We ran HSE06 hybrid DFT on Li2Ba4Cd3P6 (Cmcm) and found that its calculated band gap is 1.09 eV.
We ran r2SCAN meta-GGA on NdYS3 (Pnma) (remark: 4f levels left out) and found that its calculated band gap is 1.08 eV.
When Al5Sc3O12 (No. 230) is calculated with HSE06 hybrid DFT, the calculated band gap is 5.84 eV.
When K4Pu3TiSe8 (R-3m) is calculated with r2SCAN+rVV10, the calculated band gap is 0.53 eV.
When KBi2NbSe6 (C2/m) is calculated with DFT (PBEsol) (remark: doubtful: the gap is so narrow that the bands may be crossed or inverted), the calculated band gap is 0.03 eV.
When Ta3ZrN6 (No. 11) is calculated with HSE06 hybrid DFT, the calculated band gap is 0.00 eV.
We ran HSE06 hybrid DFT on Na3RuO4 (C2/m) and found that its calculated band gap is 2.61 eV.
We ran HSE06 hybrid DFT on Bi2O3 (Pbcn) and found that its calculated band gap is 3.38 eV. Experiment gives Bi2O3 (P21/c) a band gap of 2.9 eV.
We ran HSE06 hybrid DFT on Ta2SrBa3O9 (No. 164) (-1% biaxial strain in the (0001) plane) and found that its calculated band gap is 4.98 eV.
We ran HSE06 hybrid DFT on Ba2CN2Br2 (No. 12) and found that its calculated band gap is 4.99 eV.
When SrLa2F8 (C2/m) is calculated with WC, the calculated band gap is 6.64 eV.
When PtZnMgO4 (No. 91) is calculated with DD-r2SCANH with spin-orbit coupling, the calculated band gap is 4.06 eV.
When WOBr3 (No. 12) (-1% uniaxial strain along [100]) is calculated with r2SCAN meta-GGA, the calculated band gap is 0.00 eV.
When AlFe4GeO8 (No. 198) is calculated with r2SCAN meta-GGA, the calculated band gap is 0.52 eV.
We ran r2SCAN+rVV10 on InKFr2Br6 (No. 225) and found that its calculated band gap is 3.08 eV.
We ran WC on W2NbS4 (No. 12) and found that its calculated band gap is 0.00 eV.
When ZnKAsO4 (No. 82) is calculated with HSE06 hybrid DFT, the calculated band gap is 5.26 eV.
When Fe3Ni2P6TeO24 (No. 146) is calculated with r2SCAN+U, the calculated band gap is 0.60 eV.
We ran r2SCAN+rVV10 on Ca2CrO4 (I4/mmm) and found that its calculated band gap is 0.00 eV.
We ran GW (G₀W₀@HSE06) on bulk Janus 3R-MoSSe (+1.5% biaxial strain in the (0001) plane, other dimensions held) (remark: doubtful: the step to a band edge, which was taken from another method's bands, may not hold here) and found that its calculated band gap is 1.23 eV. In experiments on MoSSe (P3m1), the optical gap is 1.78 eV (film, 1 layer, 0 K, photoluminescence of the neutral exciton).
We ran HSE06 hybrid DFT on SrRb2As2O6 (No. 12) and found that its calculated band gap is 5.14 eV.
We ran HSE06 hybrid DFT on NiTlRbBr4 (No. 11) and found that its calculated band gap is 3.04 eV.
When cubic Hf3N4 (I-43d) (+3% biaxial strain in the (110) plane, other dimensions held) is calculated with HSE06 hybrid DFT, the calculated band gap is 1.97 eV. In experiments on unstrained Hf3N4 (cubic (c-Hf3N4), I-43d), the band gap is 1.8 eV.
When KCd2Cl5 (Cmcm) is calculated with HSE06 hybrid DFT, the calculated band gap is 4.17 eV.
When Lu2La2Ge2O (No. 139) is calculated with HSE12s, the calculated band gap is 0.00 eV.
We ran HSE06 hybrid DFT on V2MnO6 (No. 12) and found that its calculated band gap is 2.57 eV. Measurements on it find a band gap of 1.31 eV (powder, diffuse reflectance).
When ordered Pt2AuSe1.5S1.5 (No. 156) is calculated with HSE03, the calculated band gap is 0.00 eV.
We ran r2SCAN meta-GGA on Ti2Lu2O7 (No. 12) and found that its calculated band gap is 4.13 eV.
We ran PBE0 on Pb4GeS2Se3 (No. 166) and found that its calculated band gap is 1.24 eV.
We ran HSE06 hybrid DFT on AgCm2Cl8 (No. 12) and found that its calculated band gap is 1.23 eV.
We ran r2SCANh on ordered In0.25Ga0.25Al0.5Sb (No. 115) and found that its calculated band gap is 1.26 eV.
We ran HSE06 hybrid DFT on ordered Rb0.5Na0.5AsO3 (No. 15) and found that its calculated band gap is 4.98 eV.